Simulation summary

Sc4SbAsSe2 in P2/m, no. 10 by DFT-r2SCAN → magnitude of e²qQ/h at the As site 4.51 MHz, frequency of the uppermost As NQR line 2.29 MHz
tin lead germanide (SnPbGe2) in P3m1, no. 156 by PET-OMat-S (machine-learned potential) → C44 19.99 GPa, Hill-averaged Poisson ratio 0.265, vL (polycrystal) 3.382 km/s, vt (polycrystal) 1.912 km/s, θD from elastic constants 200.0 K
BaPbSi2O6 in Cmcm by DFT-r2SCAN → crystallographic density Dx 5.26 g/cm3, signed distance to the hull of all other phases (positive above) -16 meV/atom, cohesive energy 5.92 eV/atom
lithium indium yttrium selenide (Li2InYSe4) in P2/m, no. 10 by DFT-PBEsol → atomic volume 21.7 Å^3/atom
RhZnSn4 intermetallic in I4/mcm, no. 140 by DFT-r2SCAN → number of electrons in occupied 5p states per Sn atom 2.6, occupied Sn 5p band center relative to the Fermi level -3.90 eV
La3CuGeSe7 in P6_3, no. 173, Sb-for-Ge substitution, in the growth that favours it most by r2SCAN+rVV10 with HSE06 band edges → formation energy for EF in the middle of the band gap 0.65 eV
baddeleyite-type TaON, N monovacancy by r2SCAN with HSE06 band edges (remark: further charges may be stable) → E_ZPL (hole capture, initial charge +1) 1.71 eV, relaxation energy for hole capture in charge state +1 0.55 eV, average vibrational quantum for hole capture by a center of charge +1 55 meV, lower-bound estimate of the Huang–Rhys parameter S for hole trapping in charge state +1 10.0, classical barrier for nonradiative hole capture in charge state +1 0.60 eV, luminescence peak if a centre of charge +1 captures a hole radiatively 1.16 eV
B2 AgF by DFT-r2SCAN (remark: elastically unstable) → crystallographic density Dx 7.99 g/cm3 [measured: AgF (rock salt (B1), Fm-3m): density 7.076 g/cm³]
chalcopyrite CdSiSb2, free carriers (electrons) by r2SCAN + spin-orbit coupling (remark: The undoped crystal's own electrons and holes change the coefficient by 10 μV/K or more up to 10¹⁸ per cm³ at 900 K, and the second set's often at heavier doping and lower temperature too. Those values hang on the gap, and on giving electrons and holes the same relaxation time. r2SCAN usually makes a gap too narrow. HSE06 gives these bands a gap of 0.84 eV) → thermopower S with 1e+18 carriers/cm³ at room temperature -157 μV K⁻¹, thermopower S with 1e+19 carriers/cm³ at room temperature -134 μV K⁻¹, thermopower S with 1e+20 carriers/cm³ at room temperature -97 μV K⁻¹
KCrGeSe3 in P2_1/m, no. 11 by r2SCAN+rVV10 → Curie temperature TC 90 K, mean-field critical temperature 240 K, Curie-Weiss temperature θCW 240 K, energy span of the magnon dispersion 63 meV, spin-wave stiffness constant D 52 meV Å², exchange constant A 0.41 pJ/m
Kr in Pm-3n, no. 223, at 6 GPa by rVV10 → atomic volume 30.7 Å^3/atom
Tl2SnCl4F2 in C2/m, no. 12 by r2SCAN+rVV10 → formation energy relative to the convex hull 19 meV/atom, cohesive energy 3.37 eV/atom, crystallographic density Dx 5.38 g/cm3, heat of formation with spin-orbit effects included -1.639 eV/atom
yttrium tungsten nitride (YWN3) in R3c, no. 161 by DFT-HSE06 → atomic volume 12.1 Å^3/atom
AgZnGaSe3 in Cm by r2SCAN+rVV10 → C46 -7.5 GPa
NOF in P2_12_12_1, no. 19, at 3 GPa by M11-L (remark: doubtful: the cells may differ in a second way, such as a distortion that only some of them made, so their differences needn't come from the stated change) → calculated electronic band gap 3.37 eV
Nb3CSe3 in P2_1/m, no. 11 by DFT-r2SCAN → absorption cross section per unit volume of a small sphere in water from 400 to 700 nm 16 μm²/μm³, absorption cross section per unit volume of a small sphere in water from 700 to 1350 nm 4.9 μm²/μm³
SrGeO3 in Pm-3m, no. 221 by DFT-HSE06 → calculated direct band gap 2.80 eV, calculated band-gap energy (incl. SOC) 2.07 eV, crystallographic density Dx 6.32 g/cm3, signed distance to the hull of all other phases (positive above) 123 meV/atom [measured: smallest direct gap 3.5 eV (cubic perovskite), band gap 2.7 eV (cubic perovskite); SrGeO3 (triclinic, P-1): density 4.47 g/cm³ (direct density measurement)]
UAsSb in P4/nmm, neutral Sb-on-As antisite, 24-atom cell by DFT-r2SCAN (remark: doubtful) → total magnetization of the cell 0.635 μ_B
Ag3AsS4 in Pmn2_1, no. 31, N-for-S substitution, site 2a at 0 0.1 0.61, in the growth that favours it most by r2SCAN with HSE06 band edges → formation energy for EF in the middle of the band gap 3.45 eV
cubic Rh(100)/cubic TmN(100) junction by r2SCAN+rVV10 → shortest interatomic distance across the interface 2.19 Å, interface dipole 1.90 eV
Ca(H2PO2)2 in C2/c, no. 15 by r2SCAN+rVV10 → number of electrons in occupied 1s states per H atom 1.1, mean energy of the filled hydrogen 1s states measured from the valence band edge -3.84 eV, number of electrons in occupied 3p states per P atom 1.9, mean energy of the filled phosphorus 3p states measured from the valence band edge -4.76 eV, number of electrons in occupied 2p states per O atom 5.1, mean energy of the filled oxygen 2p states measured from the valence band edge -2.20 eV
TaVCoPt intermetallic in Pmmm, no. 47 by DFT-r2SCAN → Bader volume averaged over Ta sites 13.8 Å^3, Bader volume averaged over V sites 10.1 Å^3, Bader volume averaged over Co sites 12.8 Å^3, Bader volume averaged over Pt sites 20.1 Å^3
barium lanthanum nitride (BaLaN4) in C2, no. 5 by DFT-r2SCAN → elastic shear modulus 35.6 GPa, elastic modulus 93.0 GPa, Poisson's ratio 0.31, crystallographic density Dx 5.64 g/cm3, inverse volume compressibility 79.8 GPa, elastic anisotropy (universal index) 2.9
InSiSe3 in P-31m, no. 162, hole-type charge carriers by r2SCAN + spin-orbit coupling → thermopower S with 1e+18 carriers/cm³ at room temperature 627 μV K⁻¹, thermopower S with 1e+19 carriers/cm³ at room temperature 429 μV K⁻¹, thermopower S with 1e+20 carriers/cm³ at room temperature 234 μV K⁻¹, thermopower S with 1e+21 carriers/cm³ at room temperature 74 μV K⁻¹
zirconium tantalum carbide (ZrTa2C3) in Immm, no. 71 by DFT-r2SCAN → C11 579 GPa, C12 125 GPa, C13 205 GPa, C22 650 GPa, C23 125 GPa, C33 578 GPa
zirconium molybdenum silicide (Zr2Mo3Si4) in P2_1/c, no. 14 by DFT-r2SCAN → plasma energy 2.80 eV, rms band velocity at the Fermi level 2.73 ×10⁵ m/s, product of resistivity and mean free path 18.5 ×10⁻¹⁶ Ω m², min. plasma freq. 2.61 eV, maximum plasma energy ħω_p 2.90 eV, resistivity–mean free path product along the best axis 16.8 ×10⁻¹⁶ Ω m²
Mn3FeCr2(PO4)6 in P1, no. 1 by r2SCAN+U → formation energy relative to the convex hull 77 meV/atom, crystallographic density Dx 3.53 g/cm3
Ta5Ga2Al intermetallic in I4/mcm, no. 140 by DFT-r2SCAN → imaginary part of the interband dielectric function at 3 eV 20, imaginary part of the interband dielectric function at 5 eV 9.8
P6/mmm ThNi2(10-11) on F-43m SiC(110) by r2SCAN+rVV10 (remark: this method failed a lab check: work of separation) → work of separation 3.24 J m-2
zinc blende Ge0.5Si0.5, Na-for-Si substitution, in the growth that favours it most by r2SCAN with HSE06 band edges → formation energy for EF in the middle of the band gap 3.40 eV
mercury zinc telluride (Hg3Zn4Te7) in Cm, no. 8 by Stillinger-Weber (force field) → lowest zone-centre optic mode frequency (negative when imaginary) 34.26 cm⁻¹
ZrPo in P63/mmc by DFT-r2SCAN → absorptive part ε2 of the interband dielectric function averaged from 800 to 2500 nm 37